{"compound": "HfPdCuSi2", "space_group": "I-4m2", "method": "r2SCAN meta-GGA", "a [angstrom]": 3.778, "unit cell dimension c [angstrom]": 10.36, "crystal density [g/cm^3]": 9.086, "mean NN distance [angstrom]": 2.442}
{"compound": "orthorhombic Al6P5As", "space_group": "C222", "system": "Ge_Al defect (next to 4 P), 4.17% Ge", "method": "r2SCAN meta-GGA", "a [angstrom]": 5.500, "unit-cell edge length b [angstrom]": 16.53, "unit cell dimension c [angstrom]": 5.505}
{"compound": "spinel Cr2FeO4", "method": "BEEF-vdW", "a [angstrom]": 8.450, "measured": "a = 8.377 Å (cubic spinel, 298 K)"}
{"compound": "Cd2HgSe3", "space_group": "Cc", "system": "-0.75% biaxial strain in the (001) plane", "method": "r2SCAN meta-GGA", "a [angstrom]": 7.475, "unit-cell edge length b [angstrom]": 12.95, "unit cell dimension c [angstrom]": 7.576, "crystal density [g/cm^3]": 6.357, "mean NN distance [angstrom]": 2.650, "shortest center-to-vertex distance in the Hg coordination polyhedron [angstrom]": 2.669}
{"compound": "tetragonal Zn4CuIr3", "space_group": "I4/mmm", "method": "r2SCAN meta-GGA", "a [angstrom]": 4.228, "unit cell dimension c [angstrom]": 11.91, "crystal density [g/cm^3]": 14.06, "mean NN distance [angstrom]": 2.579, "separation of the closest pair of atoms [angstrom]": 2.579}
{"compound": "tetragonal Al2InZr", "space_group": "I-4m2", "method": "r2SCAN meta-GGA", "a [angstrom]": 4.034, "unit cell dimension c [angstrom]": 9.332, "crystal density [g/cm^3]": 5.687, "mean NN distance [angstrom]": 2.852}
{"compound": "tetragonal HgZn2S2Te", "space_group": "I-4m2", "system": "at 3 GPa", "method": "HSE06 hybrid DFT", "a [angstrom]": 4.062, "unit cell dimension c [angstrom]": 17.23, "crystal density [g/cm^3]": 6.114, "mean NN distance [angstrom]": 2.426, "shortest center-to-vertex distance in the Zn coordination polyhedron [angstrom]": 2.362, "maximum first-shell bond length around zinc [angstrom]": 2.578}
{"compound": "tetragonal SnZnCu2S4", "space_group": "I-42m", "method": "r2SCAN meta-GGA", "a [angstrom]": 5.404, "unit cell dimension c [angstrom]": 10.85, "crystal density [g/cm^3]": 4.604, "mean NN distance [angstrom]": 2.320, "shortest center-to-vertex distance in the S coordination polyhedron [angstrom]": 2.296, "maximum first-shell bond length around sulfur [angstrom]": 2.440, "measured": "a = 5.433, c = 10.837 Å (powder X-ray diffraction), density = 4.54 g/cm³ (kesterite, powder, measured density, not X-ray, direct density measurement)"}
{"compound": "IrSb3", "space_group": "Im-3", "method": "SCAN", "a [angstrom]": 9.270, "measured": "a = 9.25 Å (skutterudite)"}
{"compound": "orthorhombic Mg3TeSe2", "space_group": "Immm", "system": "+1% biaxial strain in the (010) plane", "method": "HSE06 hybrid DFT", "a [angstrom]": 4.004, "unit-cell edge length b [angstrom]": 5.603, "unit cell dimension c [angstrom]": 12.05, "crystal density [g/cm^3]": 4.404, "mean NN distance [angstrom]": 2.744, "shortest center-to-vertex distance in the Se coordination polyhedron [angstrom]": 2.715}
{"compound": "NbS3-I", "system": "+0.8% biaxial strain in the (001) plane", "method": "HSE06+D3", "a [angstrom]": 4.988, "unit-cell edge length b [angstrom]": 6.741, "unit cell dimension c [angstrom]": 9.225, "crystal density [g/cm^3]": 4.077, "mean NN distance [angstrom]": 2.230, "shortest center-to-vertex distance in the S coordination polyhedron [angstrom]": 1.990, "measured": "NbS3 (P-1): a = 4.963, b = 6.73, c = 9.144 Å (single crystal, single-crystal X-ray diffraction, on the paper's own axes); unstrained NbS3 (distorted ZrSe3 type, P-1): density = 4.143 g/cm³"}
{"compound": "orthorhombic Hf3CSb", "space_group": "Cmcm", "system": "O_C defect, 1 in 6", "method": "r2SCAN meta-GGA", "a [angstrom]": 3.527, "unit-cell edge length b [angstrom]": 11.46, "unit cell dimension c [angstrom]": 8.846, "average nearest-neighbor distance at the 6-coordinate dopant site [angstrom]": 2.341, "relative change in mean atomic volume [%]": -0.529}
{"compound": "CsGdS2", "space_group": "R-3m", "method": "GGA-PBEsol", "a [angstrom]": 4.081, "unit cell dimension c [angstrom]": 23.77, "measured": "a = 4.117, c = 24.041 Å (293 K, diffraction)"}
{"compound": "cubic Mo3Sb7", "space_group": "Im-3m", "method": "B3LYP", "a [angstrom]": 9.730, "measured": "a = 9.591 Å (Ir3Ge7 type)"}
{"compound": "rhombohedral In4Ti7", "space_group": "R-3m", "system": "+1% uniaxial strain along [0001]", "method": "GGA-PBEsol", "a [angstrom]": 5.630, "unit cell dimension c [angstrom]": 22.47, "crystal density [g/cm^3]": 6.414, "mean NN distance [angstrom]": 2.788, "shortest center-to-vertex distance in the Ti coordination polyhedron [angstrom]": 2.697, "maximum first-shell bond length around titanium [angstrom]": 3.050}
{"compound": "monoclinic Al7Ni2Nb2Ta", "space_group": "Cm", "system": "+2% biaxial strain in the (100) plane", "method": "r2SCAN meta-GGA", "a [angstrom]": 13.39, "unit-cell edge length b [angstrom]": 5.503, "unit cell dimension c [angstrom]": 5.034, "crystal density [g/cm^3]": 6.042, "mean NN distance [angstrom]": 2.648, "shortest center-to-vertex distance in the Al coordination polyhedron [angstrom]": 2.587}
{"compound": "tetragonal AuHf", "space_group": "P4/nmm", "method": "OFR2", "a [angstrom]": 3.467, "unit cell dimension c [angstrom]": 6.289, "measured": "a = 3.46 Å (TiCu type (B11))"}
{"compound": "trigonal Pd3TeSSe4", "space_group": "P3m1", "method": "r2SCAN+rVV10", "a [angstrom]": 3.780, "unit cell dimension c [angstrom]": 14.67, "crystal density [g/cm^3]": 7.272, "mean NN distance [angstrom]": 2.531}
{"compound": "cubic CuPdZrMg", "space_group": "F-43m", "method": "r2SCAN meta-GGA", "a [angstrom]": 6.448, "crystal density [g/cm^3]": 7.074, "mean NN distance [angstrom]": 2.792, "separation of the closest pair of atoms [angstrom]": 2.792}
{"compound": "rhombohedral InSbSe2", "space_group": "R-3m", "method": "GGA-PBEsol", "a [angstrom]": 4.163, "unit cell dimension c [angstrom]": 20.89, "crystal density [g/cm^3]": 6.269, "mean NN distance [angstrom]": 2.938}
{"compound": "Fe3B", "space_group": "I-42m", "system": "+3% biaxial strain in the (001) plane", "method": "GGA-PBEsol", "a [angstrom]": 8.682, "unit cell dimension c [angstrom]": 4.066, "crystal density [g/cm^3]": 7.729, "mean NN distance [angstrom]": 2.132, "shortest center-to-vertex distance in the B coordination polyhedron [angstrom]": 2.118, "maximum first-shell bond length around boron [angstrom]": 2.185, "measured": "unstrained Fe3B (tetragonal, I-4): density = 7.3 g/cm³ (theoretical density)"}
{"compound": "orthorhombic CdPb2S3", "space_group": "Immm", "method": "r2SCAN meta-GGA", "a [angstrom]": 4.055, "unit-cell edge length b [angstrom]": 5.896, "unit cell dimension c [angstrom]": 12.31, "crystal density [g/cm^3]": 7.029, "mean NN distance [angstrom]": 2.803, "shortest center-to-vertex distance in the Cd coordination polyhedron [angstrom]": 2.726}
{"compound": "orthorhombic bixbyite Mn2O3", "method": "r2SCAN+D3", "a [angstrom]": 9.364, "unit-cell edge length b [angstrom]": 9.429, "unit cell dimension c [angstrom]": 9.360, "measured": "a = 9.408, b = 9.449, c = 9.374 Å (2 K, neutron powder diffraction, on the paper's own axes)"}
{"compound": "monoclinic Sr2GeO4", "space_group": "P21/c", "method": "r2SCAN meta-GGA", "a [angstrom]": 5.844, "unit-cell edge length b [angstrom]": 7.218, "unit cell dimension c [angstrom]": 11.10, "crystal density [g/cm^3]": 4.964, "mean NN distance [angstrom]": 1.954, "β (conventional cell) [°]": 116.9}